r2SCAN+rVV10 run on cubic americium antimonide (AmSb) in Fm-3m finished: convex hull distance ΔE_hull = 42 meV per atom, cohesive energy = 3.69 eV/atom, N(EF) = 1.18 per eV per atom, γ_bare = 5.56 mJ/(mol K²), mass density = 9.50 g/cm³, heat of formation with spin-orbit effects included = -1.021 eV/atom
r²SCAN run on rhombohedral In1 S2 Ti1 in R-3m finished: convex hull distance ΔE_hull = 19 meV per atom, cohesive energy = 4.43 eV/atom, N(EF) = 0.53 per eV per atom, γ_bare = 5.00 mJ/(mol K²), mass density = 4.41 g/cm³
r²SCAN run on tetragonal Tc1 Zn2 Zr3 in P4/mmm finished: convex hull distance ΔE_hull = 0.0 meV per atom, cohesive energy = 4.77 eV/atom, N(EF) = 0.55 per eV per atom, γ_bare = 7.74 mJ/(mol K²), mass density = 7.64 g/cm³
r2SCAN+rVV10 run on triclinic Br3 Cu1 in P-1 finished: convex hull distance ΔE_hull = 62 meV per atom, cohesive energy = 2.40 eV/atom, N(EF) = 0.19 per eV per atom, γ_bare = 1.76 mJ/(mol K²), mass density = 4.73 g/cm³
r2SCAN+rVV10 run on monoclinic In2 Te3 U1 in C2/m finished: convex hull distance ΔE_hull = 94 meV per atom, cohesive energy = 3.72 eV/atom, N(EF) = 0.43 per eV per atom, γ_bare = 6.06 mJ/(mol K²), mass density = 6.93 g/cm³, heat of formation with spin-orbit effects included = -0.581 eV/atom
r²SCAN run on monoclinic Al3 Ca2 Cu7 in P2/m finished: convex hull distance ΔE_hull = 5 meV per atom, cohesive energy = 3.77 eV/atom, N(EF) = 0.45 per eV per atom, γ_bare = 12.6 mJ/(mol K²), mass density = 5.34 g/cm³
r²SCAN run on ε-FeSi in P213 finished: convex hull distance ΔE_hull = 0.0 meV per atom, cohesive energy = 4.94 eV/atom, N(EF) = 0.33 per eV per atom, γ_bare = 1.54 mJ/(mol K²), mass density = 6.35 g/cm³; vs observed: Sommerfeld coefficient 5.1 mJ/(mol K²) (cubic, linear term below 0.1 K, from defect-induced carriers), density 6.1 g/cm³ (cubic, 298 K)
r2SCAN+rVV10 run on tetragonal Co1 Ir1 Si2 Sr2 in P-4m2 finished: convex hull distance ΔE_hull = 10 meV per atom, cohesive energy = 4.96 eV/atom, N(EF) = 0.46 per eV per atom, γ_bare = 6.54 mJ/(mol K²), mass density = 5.69 g/cm³, heat of formation with spin-orbit effects included = -0.604 eV/atom
r²SCAN run on hexagonal Ag3 As1 Ca3 P2 in P-62m finished: convex hull distance ΔE_hull = 0.0 meV per atom, cohesive energy = 3.61 eV/atom, N(EF) = 0.003 per eV per atom, γ_bare = 0.063 mJ/(mol K²), mass density = 5.25 g/cm³
r²SCAN run on cubic Ni2 Zn20 Zr1 in Fd-3m finished: convex hull distance ΔE_hull = 0.0 meV per atom, cohesive energy = 2.13 eV/atom, N(EF) = 0.29 per eV per atom, γ_bare = 15.4 mJ/(mol K²), mass density = 7.81 g/cm³
r²SCAN run on tetragonal Ge3 Ni12 Rh1 in P4/mmm finished: convex hull distance ΔE_hull = 48 meV per atom, cohesive energy = 4.71 eV/atom, N(EF) = 0.77 per eV per atom, γ_bare = 29.1 mJ/(mol K²), mass density = 9.52 g/cm³
r²SCAN run on GeNb3S6 in P6322 finished: convex hull distance ΔE_hull = 0.0 meV per atom, cohesive energy = 5.21 eV/atom, N(EF) = 0.29 per eV per atom, γ_bare = 6.9 mJ/(mol K²), mass density = 4.55 g/cm³; vs observed: GeNb3S6 (2H-NbS2 superstructure, hexagonal): density 4.64 g/cm³ (calculated from lattice parameters, X-ray)
r²SCAN run on monoclinic Ca4 Cu1 In1 in C2/c finished: convex hull distance ΔE_hull = 82 meV per atom, cohesive energy = 2.65 eV/atom, N(EF) = 0.61 per eV per atom, γ_bare = 8.70 mJ/(mol K²), mass density = 3.05 g/cm³
r²SCAN run on cubic Al1 Au2 Sc1 in Fm-3m finished: convex hull distance ΔE_hull = 30 meV per atom, cohesive energy = 4.35 eV/atom, N(EF) = 0.44 per eV per atom, γ_bare = 4.16 mJ/(mol K²), mass density = 11.01 g/cm³, heat of formation with spin-orbit effects included = -0.755 eV/atom; vs observed: Sommerfeld coefficient 10 mJ/(mol K²) (roughly, below about 0.9 K, from the heat capacity, on a polycrystal)
r²SCAN run on rhombohedral Ag8 Ga6 Zn1 in R-3 finished: convex hull distance ΔE_hull = 70 meV per atom, cohesive energy = 2.71 eV/atom, N(EF) = 0.26 per eV per atom, γ_bare = 9.3 mJ/(mol K²), mass density = 8.36 g/cm³
r²SCAN run on orthorhombic Hg1 Li2 Pb5 in Cmcm finished: convex hull distance ΔE_hull = 39 meV per atom, cohesive energy = 2.35 eV/atom, N(EF) = 0.39 per eV per atom, γ_bare = 7.44 mJ/(mol K²), mass density = 9.85 g/cm³, heat of formation with spin-orbit effects included = -0.151 eV/atom
r²SCAN run on Sr2Ca5Ag2 in Cmce finished: convex hull distance ΔE_hull = 32 meV per atom, cohesive energy = 2.32 eV/atom, N(EF) = 0.85 per eV per atom, γ_bare = 18.09 mJ/(mol K²), mass density = 2.81 g/cm³
r²SCAN run on cubic Al20 Cr2 Yb1 in Fd-3m finished: convex hull distance ΔE_hull = 0.0 meV per atom, cohesive energy = 3.66 eV/atom, N(EF) = 0.37 per eV per atom, γ_bare = 20.2 mJ/(mol K²), mass density = 3.69 g/cm³, heat of formation with spin-orbit effects included = -0.144 eV/atom
r2SCAN+U run on monoclinic Br6 Ce1 Hg2 In3 in C2/m finished: convex hull distance ΔE_hull = 63 meV per atom, N(EF) = 0.014 per eV per atom, γ_bare = 0.4 mJ/(mol K²), mass density = 5.15 g/cm³, N(EF) with SOC = 0.013 per eV per atom
r²SCAN run on orthorhombic Ge2 Ir1 Pd1 in Pmc2_1 finished: convex hull distance ΔE_hull = 0.0 meV per atom, cohesive energy = 5.16 eV/atom, N(EF) = 0.16 per eV per atom, γ_bare = 1.48 mJ/(mol K²), mass density = 11.63 g/cm³, heat of formation with spin-orbit effects included = -0.401 eV/atom
r²SCAN run on tetragonal Nb1 Pd6 Sb1 in P4/mmm finished: convex hull distance ΔE_hull = 50 meV per atom, cohesive energy = 4.58 eV/atom, N(EF) = 0.60 per eV per atom, γ_bare = 11.44 mJ/(mol K²), mass density = 11.19 g/cm³, heat of formation with spin-orbit effects included = -0.383 eV/atom
r²SCAN run on tetragonal Cr1 Fe1 Mn2 N1 in P4/mmm finished: convex hull distance ΔE_hull = 136 meV per atom, cohesive energy = 4.09 eV/atom, N(EF) = 0.65 per eV per atom, γ_bare = 7.65 mJ/(mol K²), mass density = 6.38 g/cm³
r2SCAN+rVV10 run on trigonal Ba2 Bi6 Pt1 in P-3m1 finished: convex hull distance ΔE_hull = 97 meV per atom, cohesive energy = 3.41 eV/atom, N(EF) = 0.69 per eV per atom, γ_bare = 14.58 mJ/(mol K²), mass density = 9.96 g/cm³, heat of formation with spin-orbit effects included = -0.538 eV/atom
r²SCAN run on TiCo2Cu in Fm-3m finished: convex hull distance ΔE_hull = 118 meV per atom, cohesive energy = 4.59 eV/atom, N(EF) = 0.57 per eV per atom, γ_bare = 5.40 mJ/(mol K²), mass density = 7.84 g/cm³
r²SCAN run on hexagonal Co1 Ge1 U1 in P6_3/mmc finished: convex hull distance ΔE_hull = 12 meV per atom, cohesive energy = 5.08 eV/atom, N(EF) = 0.47 per eV per atom, γ_bare = 3.33 mJ/(mol K²), mass density = 11.38 g/cm³, heat of formation with spin-orbit effects included = -0.414 eV/atom; vs observed: Co1 Ge1 U1 (Pnma): Sommerfeld coefficient 54.9 mJ/(mol K²)
r²SCAN run on hexagonal In3 Sc5 Sr1 in P6_3/mcm finished: convex hull distance ΔE_hull = 108 meV per atom, cohesive energy = 3.60 eV/atom, N(EF) = 0.75 per eV per atom, γ_bare = 16.02 mJ/(mol K²), mass density = 4.87 g/cm³
r2SCAN+rVV10 run on tetragonal La4 Te7 in P-42m finished: convex hull distance ΔE_hull = 19 meV per atom, cohesive energy = 4.87 eV/atom, N(EF) = 0.14 per eV per atom, γ_bare = 3.7 mJ/(mol K²), mass density = 6.52 g/cm³, heat of formation with spin-orbit effects included = -1.732 eV/atom
r2SCAN+rVV10 run on orthorhombic Ca3 F1 Sb2 in Pnma finished: convex hull distance ΔE_hull = 41 meV per atom, cohesive energy = 4.11 eV/atom, N(EF) = 0.15 per eV per atom, γ_bare = 2.16 mJ/(mol K²), mass density = 3.99 g/cm³, heat of formation with spin-orbit effects included = -1.926 eV/atom
r²SCAN run on tetragonal Ca2 Ga3 Ni4 Si1 in P-4m2 finished: convex hull distance ΔE_hull = 69 meV per atom, cohesive energy = 4.07 eV/atom, N(EF) = 0.54 per eV per atom, γ_bare = 12.8 mJ/(mol K²), mass density = 5.72 g/cm³
r²SCAN run on La2Pt6P in C2/m finished: convex hull distance ΔE_hull = 113 meV per atom, cohesive energy = 6.04 eV/atom, N(EF) = 0.32 per eV per atom, γ_bare = 6.75 mJ/(mol K²), mass density = 14.62 g/cm³, heat of formation with spin-orbit effects included = -0.964 eV/atom
r2SCAN+rVV10 run on monoclinic Mn1 Te6 V2 in C2/m finished: convex hull distance ΔE_hull = 53 meV per atom, cohesive energy = 3.60 eV/atom, N(EF) = 0.46 per eV per atom, γ_bare = 9.81 mJ/(mol K²), mass density = 6.51 g/cm³, heat of formation with spin-orbit effects included = -0.448 eV/atom
r²SCAN run on Hf2Co2Al in Immm finished: convex hull distance ΔE_hull = 83 meV per atom, cohesive energy = 5.55 eV/atom, N(EF) = 0.53 per eV per atom, γ_bare = 6.25 mJ/(mol K²), mass density = 10.77 g/cm³, heat of formation with spin-orbit effects included = -0.407 eV/atom